At the r2SCAN+rVV10 level, Ba1 Cs2 S4 Th1 [P2/m, no. 10] (temperature: 300 K) shows an a-axis lattice thermal conductivity of 1.7 W/m·K, a b-axis lattice thermal conductivity of 2.4 W/m·K and a lattice thermal conductivity along the c axis of 1.4 W/m·K.
According to r2SCAN+DMFT at 600 K with a fixed double counting, C1 N1 Ti4 [P2₁/c, no. 14] has a magnetic-ion share of the DMFT DOS at the gap edge where that share is smaller (0 if gapless or if a wide band sets the gap) of 0.00 %.
At the r2SCAN+rVV10 level, B1 H8 N1 [Pma2, no. 28] shows an absolute value of the nuclear quadrupole coupling constant of boron of 0.110 MHz and a highest nuclear quadrupole resonance frequency of boron of 0.062 MHz.
According to r2SCAN+rVV10, BaAg2SnSe4 [I222] has an electron effective mass m_n* (density of states) of 0.28 mₑ, a 300 K effective density of conduction-band states N_C of 3.8e+18 cm⁻³, a gap to the next-higher conduction band of 1.45 eV, an effective hole mass of 0.38 mₑ, a m_dh* of 0.39 mₑ and a 300 K effective density of valence-band states N_V of 6.1e+18 cm⁻³.
According to r²SCAN, Mg1 Pt1 [P4/mmm, no. 123] has a formation energy of -0.91 eV/atom. In the lab, Mg1 Pt1 (P213) shows a formation enthalpy of -157 kJ/mol, or -0.816 eV per atom (at 298 K, by solution calorimetry).
At the r²SCAN level, As4 Hf2 Pd4 Ti1 [Pm, no. 6] shows a K_0 of 138 GPa.
According to r²SCAN, TiPt7 [I4/mmm] has an ε_2^inter(3 eV) of 19 and an ε_2^inter(5 eV) of 5.9.
According to r2SCAN+U+rVV10, Ag1 Br8 Co2 K3 [P-3m1, no. 164] has an electron effective mass m_n* (density of states) of 5.9 mₑ, a 300 K effective density of conduction-band states N_C of 3.6e+20 cm⁻³, an energy of the next same-spin conduction band above the lowest conduction band of 0.10 eV, an effective hole mass of 1.9 mₑ, a m_dh* of 3.9 mₑ and a 300 K effective density of valence-band states N_V of 1.9e+20 cm⁻³.
According to r²SCAN, Fe4Ga [I4/m] has a volume of 12.2 Å³/atom.
At the HSE level, Ba2 Mo1 N3 [P-1, no. 2] shows a computed smallest valence-to-conduction band separation at the same k-point of 1.37 eV and a computed E_gap with SO coupling of 1.35 eV.
At the r2SCAN+rVV10 level, Fm-3m YB12(110) on P-4m2 InGaSb2(100) [zincblende (110)] shows a shortest interfacial contact distance of 2.05 Å.
At the r²SCAN level, Cu1 Pd1 [I4₁/amd, no. 141] shows a volume of 13.3 Å³/atom. As measured, Cu1 Pd1 (Pm-3m) has a volume of 13.34 Å³/atom (diffraction).
According to r2SCAN+rVV10, Br1 Hg1 In1 Se1 [P3m1, no. 156] has an electron band mass of 0.18 mₑ.
At the r²SCAN level, Mg2ZrTi [P4mm] shows an unscreened intraband plasma energy of 3.68 eV, a lowest bare plasma energy over all polarisations of 2.76 eV, a lowest plasmon frequency of 12.67 eV, a LSPR quality factor −ε′/ε″ (λ = 633 nm) of 0.18, a fraction of incident sunlight absorbed by an opaque specimen of 36 % and a visible light transmission (VLT) through a 10 nm film of 16 %.
According to r2SCAN with HSE06 band edges, a F_O center in O4 Sc1 V1 [Cmcm, no. 63] (8f (0, 0.24, 0.04), growth conditions giving the lowest defect formation energy) (remark: further charges may be stable) has a defect formation energy at the valence band maximum (q = +1) of -2.29 eV and a defect formation energy at the valence band maximum (q = 0) of 1.06 eV.
At the r²SCAN level, ordered Mg₀.₂Zn₀.₈O [P3m1, no. 156] shows a m_e* in the ab plane of 0.24 mₑ and an electron effective mass along [001] of 0.51 mₑ.